Computed values

[r2SCAN] Rh (space group Fm-3m), at 5 GPa: volume = 14 Å3/atom [experimental value: Rh (Fm-3m) at ambient pressure: volume 13.75 Å³/atom (diffraction)]
[r²SCAN+rVV10] Br5 Sr1 Tl3 (space group P212121, No. 19): volume = 33 Å3/atom
[r2SCAN] Sn3Ge2O10 (space group P42/mnm): volume = 11 Å3/atom
[r2SCAN] TlSrO2Cl (space group C2/m): volume = 21 Å3/atom
[r²SCAN+U] Fe2 Li5 O7 (space group Cc, No. 9): volume = 11 Å3/atom
[r2SCAN] PtGeO2 (space group R-3m): volume = 12 Å3/atom
[LDA] Cd1 K1 P1 (space group P4/nmm, No. 129): volume = 24 Å3/atom
[r2SCAN] Ca1 H1 Sn1 (space group P4/nmm, No. 129): volume = 20 Å3/atom